At the DFT (PBEsol) level, HfZr5N6 (C2/m) (+2% biaxial strain in the (100) plane) shows a near-Fermi-level density of states (DOS, window half-width ≈ 0.4 eV) of 0.314 states/eV per atom, an energy relative to the unstrained structure of 15.60 meV per atom and a half-trace of the in-plane stress tensor (compression negative) of 10.03 GPa.

According to DFT (PBE), Ce2Cd2Ga6Sb9 (P-3m1, trigonal) has a crystal density of 5.71 g/cc, a signed distance to the hull of all other phases (positive above) of 29 meV per atom and a crystal binding energy relative to isolated atoms of 2.96 eV/atom.

According to rev-vdW-DF2, GePb4C5 (R3m, rhombohedral) has a near-Fermi-level density of states (DOS, window half-width ≈ 0.2 eV) of 0.288 states/eV per atom.

Experimentally, Lu2(CN2)3 (R32) has a volume of 15.16 Å³/atom (293 K, diffraction). According to DFT (PBE), Lu2(CN2)3 (P6/mmm) has a mean atomic volume of 17.1 A^3/atom.